Values from experiment

Experiments find that ZrCl (R-3m, hexagonal axes, 12 atoms per cell, diffraction) has a cell volume of 268.5 Å³.

Experiment gives SnSe (halite, Fm-3m, 8 atoms per cell, 298 K) a cell volume of 218.2 Å³.

Experiments find that GeTe (rhombohedral, R3m, Z = 3, 298 K, hexagonal axes) has a cell volume of 160.5 Å³.

Experiments find that AsH6NO4 (P212121, 48 atoms per cell, 212 K, diffraction) has a cell volume of 454.3 Å³.

Experiments find that CeFe4P12 (filled skutterudite, cubic, Im-3, Z = 2, single crystal, 297 K, X-ray azimuthal scan of 002 reflection) has a cell volume of 473.1 Å³.

Experiments find that Fe3Mo3C (Fd-3m, 112 atoms per cell, synchrotron powder X-ray diffraction) has a cell volume of 1367 Å³.

Experiments find that Er3Fe5O12 (garnet, Ia-3d, 160 atoms per cell) has a cell volume of 1875 Å³.

Experiments find that Eu2O2S (La2O3 type, P-3m1, 5 atoms per cell) has a cell volume of 86.81 Å³.

Experiments find that HgS (zincblende, F-43m, Z = 4) has a cell volume of 197.1 Å³.

Experiments find that Pd3Pb (Pm-3m, Z = 1, 296 K, powder XRD) has a cell volume of 65.48 Å³.

Experiment gives YbInAu2 (Fm-3m, 16 atoms per cell, diffraction) a cell volume of 322.8 Å³.

Experiment gives NiFe2O4 (cubic spinel, Fd-3m, 56 atoms per cell, powder, X-ray diffraction) a cell volume of 582.2 Å³.

Experiment gives Na3ReO5 (P31, 27 atoms per cell, diffraction) a cell volume of 361.4 Å³.

Experiment gives ErAgSb2 (P4/nmm, Z = 2, polycrystal, quoted from Sologub et al.) a cell volume of 188.3 Å³.

Experiment gives KBF4 (Pnma, 24 atoms per cell, diffraction) a cell volume of 335.2 Å³.

Experiments find that HoBi (NaCl type, Fm-3m, 8 atoms per cell) has a cell volume of 241.6 Å³.

Experiment gives SiO2 (tridymite, hexagonal P6322, P6322, Z = 4, high-temperature form, exists 350-465 C) a cell volume of 182.2 Å³.

Experiments find that LaMg2 (Fd-3m, 24 atoms per cell, diffraction) has a cell volume of 678.5 Å³.

Experiments find that LiH (NaCl type, Fm-3m, Z = 4, 300 K, 6Li isotope) has a cell volume of 68.17 Å³.

Experiments find that PaC (NaCl type, Fm-3m, 8 atoms per cell) has a cell volume of 129.6 Å³.

Experiments find that Cr2N (P-31m, Z = 3) has a cell volume of 86.56 Å³.

Experiments find that C4H6O3N6 (C2/c, 76 atoms per cell, 100 K, diffraction) has a cell volume of 741.5 Å³.

Experiment gives NdCo2As2 (I4/mmm, 10 atoms per cell, 295 K, powder X-ray diffraction) a cell volume of 161.7 Å³.

Experiments find that KNdS2 (R-3m, hexagonal axes, 12 atoms per cell, 301 K, diffraction) has a cell volume of 328.6 Å³.

Experiments find that C8H10I2N2O2Pd (P-1, 25 atoms per cell, 293 K, diffraction) has a cell volume of 340.9 Å³.

Experiments find that Ti3Sn (D0_19, P63/mmc, 8 atoms per cell) has a cell volume of 144.6 Å³.

Experiments find that Ba4Nb14O23 (Cmmm, Z = 2, diffraction) has a cell volume of 1074 Å³.

Experiment gives K4GeO4 (P-1, 18 atoms per cell, diffraction) a cell volume of 330.6 Å³.

Experiment gives LuAlSi (Cmcm, 12 atoms per cell, 295 K, XRD) a cell volume of 223.2 Å³.

Experiment gives GaP (F-43m, Z = 4, 300 K) a cell volume of 161.9 Å³.

Experiments find that Ba3Er2P4S16 (Pbcn, Z = 4, 293 K, diffraction) has a cell volume of 2456 Å³.

Experiment gives HgMn (CsCl type, Pm-3m, 2 atoms per cell) a cell volume of 36.43 Å³.